Simulation summary

| Crystal | Symmetry | System | Method | Remark | Highest zone-center phonon [cm⁻¹] | measured |
|---|---|---|---|---|---|---|
| chalcopyrite CdGeAs2 | I-42d | - | GAM | without LO-TO splitting | 234 | highest zone-centre phonon = 273.7 cm⁻¹ (room-temperature micro-Raman) |
| SrAuSb | P6̄m2 | - | SevenNet-l3i5 (machine-learned potential) | without LO-TO splitting | 132 | - |
| Au2InAlTe4 | I-4 | - | PET-OMat-S+D3(BJ) (machine-learned potential) | without LO-TO splitting | 293 | - |
| Cs2LiInCl6 | P-3m1 | - | r²SCAN | without LO-TO splitting | 342 | Cs2LiInCl6 (R-3m): highest zone-centre phonon = 321 cm⁻¹ (powder, Raman) |
| RaAgSF | P4/nmm | - | GGA-PBEsol | without LO-TO splitting | 279 | - |
| L12 MnNi₃ | Pm3̄m | ε_[110] = +2%, uniaxial | PET-OMat-S (machine-learned potential) | without LO-TO splitting | 285 | - |
| ordered LiHgTe₀.₅Se₀.₅ | C2/m | - | GGA-PBEsol | without LO-TO splitting | 397 | - |
| Ag4SnSb | P4mm | - | SevenNet-l3i5 (machine-learned potential) | without LO-TO splitting | 120 | - |
| Sr4Se2BrCl3 | Cm | - | GGA-PBEsol | without LO-TO splitting | 193 | - |
| Fe₃OF₅ | C2/m | - | r2SCAN+U | without LO-TO splitting | 736 | - |
| PtGe₄S₂Te₃ | Cm | - | SevenNet-l3i5 (machine-learned potential) | without LO-TO splitting | 308 | - |
| AgCuZnSnSe₄ | I4̄ | - | r2SCAN+rVV10 | without LO-TO splitting | 221 | - |
| Nb2C | P-3m1 | - | HSE06 | without LO-TO splitting | 643 | - |
| SrAg₂MnV₂O₈ | C2/c | - | r2SCAN+U | without LO-TO splitting | 912 | - |
| CsKLi₂ZrSe₄ | P2 | - | GGA-PBEsol | without LO-TO splitting | 411 | - |
| ordered BiTeI₀.₇₅Cl₀.₂₅ | Cm | - | PET-OMat-S+D3(BJ) (machine-learned potential) | without LO-TO splitting | 168 | - |
| BaAl₂TiO₆ | R3̄ | - | PET-OMat-S (machine-learned potential) | without LO-TO splitting | 638 | - |
| Sr2InO3Cl | P4/nmm | - | GGA-PBEsol | without LO-TO splitting | 617 | - |
| BiSBr | P2₁/m | - | HSE06+D3 | without LO-TO splitting | 278 | BiSBr (Pnma): highest zone-centre phonon = 286.7 cm⁻¹ (Raman spectroscopy) |
| RhZn | Pm3̄m | - | r²SCAN | without LO-TO splitting | 228 | - |
| ordered Cs₁.₅K₁.₅Sb | R3̄m | - | SG4 | without LO-TO splitting | 180 | - |
| Ca₂InN | Cmcm | - | r²SCAN | without LO-TO splitting | 484 | - |
| Al2Nb2C3 | C2/m | - | PET-MAD-S 1.6 (machine-learned potential) | without LO-TO splitting | 744 | - |
| ZrTi₂Ru | P4/mmm | - | GGA-PBEsol | without LO-TO splitting | 291 | - |